First-principles data

Task: estimate the a learned potential, quasi-harmonic to first order, at constant pressure, on a structure that the potential relaxed and DFT didn't result for Hg3Tl4 in I-43d.
Answer: heat capacity at constant pressure at 300 K by a learned potential 189.7 J/(mol K)

Q: What does GGA-PBEsol give for CdAg in No. 221?
A: The mean linear expansion coefficient α at room temperature is 21.32 ppm/K, the Grüneisen parameter at room temperature is 2.836, the Cp(300 K) is 51.84 J/(mol K) and the entropy (298.15 K) is 93.60 J/(mol K).
As measured, it has a linear thermal expansion coefficient of 20 10⁻⁶/K (293 K) and a standard entropy of 98.3 J/(mol K) (298 K).

Q: What does PBEsol, quasi-harmonic to first order, at constant pressure, with the electrons' part, if any give for hexagonal dinickel phosphide (Ni2P)?
A: The isobaric heat capacity Cp at room temperature (PBEsol) is 70.2 J/(mol K).
Experiment gives it a heat capacity of 64.81 J/(mol K) (298 K).

Q: What does PET-OMAD-S (machine-learned potential) give for Ge3Si in P-4m2?
A: The entropy (298.15 K) is 117.80 J/(mol K).

Q: What does PET-OMAD-S (machine-learned potential) give for indium phosphide (InP)?
A: The mean linear expansion coefficient α at room temperature is 3.995 ppm/K, the Grüneisen parameter at room temperature is 0.518, the Cp(300 K) is 45.26 J/(mol K) and the entropy (298.15 K) is 64.14 J/(mol K).
Measurements on it find a linear thermal expansion coefficient of 4.5 10⁻⁶/K (zincblende, 298 K), a Grüneisen parameter of 0.6 (high-temperature value, thermal expansion), a heat capacity of 45.4 J/(mol K) (sphalerite, 298.2 K) and a standard entropy of 59.8 J/(mol K) (298 K).

Task: estimate the GGA-PBEsol result for In2AlAs3 in No. 44.
Answer: frequency of the lowest Γ-point optical mode (negative values denote imaginary frequencies) 50.45 cm^-1, mean linear expansion coefficient α at room temperature 4.758 ppm/K, Grüneisen parameter at room temperature 0.592, Cp(300 K) 139.80 J/(mol K) and entropy (298.15 K) 212.04 J/(mol K)

Q: What does PET-OMAD-S (machine-learned potential) give for ordered Mg0.5Zn0.5Te in No. 160?
A: The frequency of the lowest Γ-point optical mode (negative values denote imaginary frequencies) is 38.39 cm^-1, the mean linear expansion coefficient α at room temperature is 7.156 ppm/K, the Grüneisen parameter at room temperature is 0.676, the Cp(300 K) is 47.70 J/(mol K) and the entropy (298.15 K) is 79.90 J/(mol K).

Task: estimate the PBEsol, quasi-harmonic to first order, at constant pressure, with the electrons' part, if any result for BaAl2Si2 in No. 62.
Answer: isobaric heat capacity Cp at room temperature (PBEsol) 113.5 J/(mol K)

Task: estimate the PBEsol, harmonic result for LiPtH3 in Pm-3m.
Answer: ratio of upper to lower edge frequency of the lowest phonon band gap (PBEsol, 1 if no gap) 2.54, PBEsol zero-point energy 109.9 meV per atom, S_vib (298 K, PBEsol) 91.5 J/(mol K) and octahedral rotation mode frequency in PBEsol (negative values denote imaginary frequencies) 182 cm^-1

Task: estimate the PBEsol, quasi-harmonic to first order, at constant pressure, with the electrons' part, if any result for BaZnGe in No. 194.
Answer: isobaric heat capacity Cp at room temperature (PBEsol) 74.7 J/(mol K)

Task: estimate the PET-OMAD-S (machine-learned potential) result for CsCl-type TiRu.
Answer: mean linear expansion coefficient α at room temperature 7.763 ppm/K, Grüneisen parameter at room temperature 1.789, Cp(300 K) 46.14 J/(mol K) and entropy (298.15 K) 53.44 J/(mol K)

Q: What does GGA-PBEsol give for AlB2-type TaB2 in P6/mmm (at 3 GPa)?
A: The frequency of the lowest Γ-point optical mode (negative values denote imaginary frequencies) is 420.4 cm^-1, the mean linear expansion coefficient α at room temperature is 5.829 ppm/K, the α⊥c(300 K) is 3.077 ppm/K, the c-axis coefficient of thermal expansion (CTE) at room temperature is 11.33 ppm/K, the Grüneisen parameter at room temperature is 1.896 and the Cp(300 K) is 49.98 J/(mol K).
In experiments on TaB2 (P6/mmm) at ambient pressure, the linear thermal expansion coefficient is 8.5 10⁻⁶/K (mean coefficient, dilatometry), the linear thermal expansion coefficient is 5.85 10⁻⁶/K (polycrystal, in the basal plane, 298 to 1023 K, high-temperature X-ray diffraction), the linear thermal expansion coefficient is 7.14 10⁻⁶/K (polycrystal, along c, 298 to 1023 K, high-temperature X-ray diffraction) and the heat capacity is 11.5 cal/(mol K).

Task: estimate the GGA-PBEsol result for AlGa2P2As in No. 119.
Answer: frequency of the lowest Γ-point optical mode (negative values denote imaginary frequencies) 80.73 cm^-1, one-third of the trace of the high-frequency dielectric tensor 10.60, mean linear expansion coefficient α at room temperature 4.637 ppm/K, Grüneisen parameter at room temperature 0.643, Cp(300 K) 132.00 J/(mol K) and entropy (298.15 K) 161.16 J/(mol K)

Task: estimate the r²SCAN, harmonic result for ZnBe5N4 in No. 156.
Answer: ratio of upper to lower edge energy of the lowest-energy phonon gap with the r2SCAN meta-GGA (taken as 1 if gapless) 1, vibrational zero-point energy at the r²SCAN level 103.6 meV per atom and r2SCAN vibrational entropy at 298 K 102 J/(mol K)

Q: What does PET-OMAD-S (machine-learned potential) give for ordered In0.5Ga0.5P in No. 156?
A: The frequency of the lowest Γ-point optical mode (negative values denote imaginary frequencies) is 56.37 cm^-1, the mean linear expansion coefficient α at room temperature is 4.407 ppm/K, the α⊥c(300 K) is 5.712 ppm/K, the c-axis coefficient of thermal expansion (CTE) at room temperature is 1.798 ppm/K, the Grüneisen parameter at room temperature is 0.567 and the Cp(300 K) is 44.82 J/(mol K).

Q: What does a learned potential, quasi-harmonic to first order, at constant pressure, on a structure that the potential relaxed and DFT didn't give for Ca5Pd6Ge6 in No. 229?
A: The heat capacity at constant pressure at 300 K by a learned potential is 411 J/(mol K).

Q: What does GGA-PBEsol give for rocksalt lead selenide (PbSe) in No. 225?
A: The Cp(300 K) is 51.08 J/(mol K) and the entropy (298.15 K) is 101.60 J/(mol K).
Experimentally, it has a heat capacity of 50.3 J/(mol K) (NaCl type, 300 K) and a standard entropy of 102.5 J/(mol K) (clausthalite, 298.15 K).

Task: estimate the PET-OMat, harmonic, at constant volume, on a structure that the potential relaxed and DFT didn't result for spinel cobalt orthotitanate (Co2TiO4) in No. 227.
Answer: harmonic phonon heat capacity at 298 K calculated with a machine-learned potential 138.6 J/(mol K)
In the lab, Co2TiO4 (Fd-3m) shows a heat capacity of 160.48 J/(mol K) (298 K).

Q: What does GGA-PBEsol give for ordered Mg0.5Cd0.5 in No. 51?
A: The mean linear expansion coefficient α at room temperature is 24.87 ppm/K, the Grüneisen parameter at room temperature is 1.957, the Cp(300 K) is 25.19 J/(mol K) and the entropy (298.15 K) is 39.86 J/(mol K).
In experiments on it, the heat capacity is 51.6 J/(mol K) for CdMg (298 K).

Task: estimate the PBEsol, quasi-harmonic to first order, at constant pressure result for SrNbO3 in No. 140.
Answer: isobaric heat capacity Cp at room temperature (PBEsol) 103.5 J/(mol K)

Q: What does GGA-PBEsol give for PtPb in No. 194?
A: The frequency of the lowest Γ-point optical mode (negative values denote imaginary frequencies) is 73.66 cm^-1, the mean linear expansion coefficient α at room temperature is 12.57 ppm/K, the α⊥c(300 K) is 17.36 ppm/K, the c-axis coefficient of thermal expansion (CTE) at room temperature is 2.999 ppm/K, the Grüneisen parameter at room temperature is 2.208 and the Cp(300 K) is 50.88 J/(mol K).

Q: What does PBEsol, quasi-harmonic to first order, at constant pressure give for NdRu2Si2 in No. 139?
A: The isobaric heat capacity Cp at room temperature (PBEsol) is 113.0 J/(mol K).

Q: What does a learned potential, harmonic, at constant volume, on a structure that the potential relaxed and DFT didn't give for TaRhGe in Pnma (element: Ge)?
A: The harmonic phonon heat capacity at 298 K calculated with a machine-learned potential is 69.9 J/(mol K).

Task: estimate the PBEsol, harmonic result for CaThTcH6 in No. 216.
Answer: ratio of upper to lower edge frequency of the lowest phonon band gap (PBEsol, 1 if no gap) 1.13, PBEsol zero-point energy 128.6 meV per atom and S_vib (298 K, PBEsol) 137.7 J/(mol K)